With DFT-LDA, we obtain for hexagonal Ga2TeS (#186) (at 3 GPa) a minimum optical phonon frequency ω_min at the Γ point (imaginary modes negative) of 27.80 cm^-1.

Calculations on Ni3TeO6 (R3) with r2SCAN+U (remark: without LO-TO splitting) yield a highest phonon wavenumber at q = 0 (without LO–TO splitting) of 678 cm^-1. When it is measured, the highest zone-centre phonon is 693 cm⁻¹ (single crystal, 4 K, polarized Raman).

With r²SCAN, we obtain for Hf3ZrZn8 (P3m1) a μ0M of 0.25 T and a spin polarization of the density of states at the Fermi level of -26 %.

With r²SCAN, we obtain for hexagonal SnCaBa (#189) an interband contribution to ε2 at 3 eV of 9.8 and an interband contribution to ε2 at 5 eV of 5.8.

With r²SCAN, we obtain for tetragonal ScBaSe2F (#123) (temperature: 600 K) a κL of 2.3 W/(m K), a lattice contribution to thermal conductivity in the isotopically pure limit of 2.3 W/(m K), a polycrystalline lattice thermal conductivity (100 nm grain size) of 2.1 W/(m K), a lattice thermal diffusivity of 1.4 mm²/s, an isochoric heat capacity Cv of 1.70 MJ/(m³ K) and a specific-heat-weighted anharmonic phonon linewidth in percent of frequency of 5.2.

With HSE03, we obtain for trigonal ScYNa2S4 (#164) a theoretical smallest direct gap of 3.276 eV.

With r2SCAN with HSE06 band edges, we obtain for a vacancy on the Ba sublattice in benitoite-type SnBaSi3O9 (remark: further charges may be stable) a (2-/1-) CTL above the VBM of 2.01 eV and a (2-/1-) CTL below the CBM of 3.79 eV.

With r²SCAN, we obtain for trigonal RhAcSbO6 (#163) a magnetic Curie temperature of 107 K, a mean-field ordering temperature of 134 K, a Curie–Weiss θ of 134 K and a magnon bandwidth of 97 meV.

With r²SCAN, we obtain for hexagonal Ga3Au2PtMg3 (#189) an ωp of 5.46 eV, a root-mean-square Fermi velocity of 7.37 ×10⁵ m/s, a resistivity–mean free path product (ρλ) of 13.8 ×10⁻¹⁶ Ω m², a minimum plasma frequency of 5.41 eV, a maximum Drude plasma frequency of 5.49 eV and a resistivity × MFP along the best axis of 12.8 ×10⁻¹⁶ Ω m².

With r2SCAN+rVV10, we obtain for monoclinic PbBrI (#11) (biaxially strained by -2% in the (100) plane) a strain energy per atom of 2.794 meV atom⁻¹ and a direction-averaged in-plane stress σip (positive for tension) of -0.579 GPa.

With r2SCAN with HSE06 band edges, we obtain for Li incorporated on the Ca sublattice in monoclinic Ga2Ca3P4 (#15) (at (0.12, 0.37, 0.98), Wyckoff 8f, defect E_form minimized over allowed chemical potentials) a formation energy for EF in the middle of the band gap of 0.23 eV.

Calculations on monoclinic CaGe5P6Se17S (#7) with r2SCAN+rVV10 yield a K0 of 23 GPa.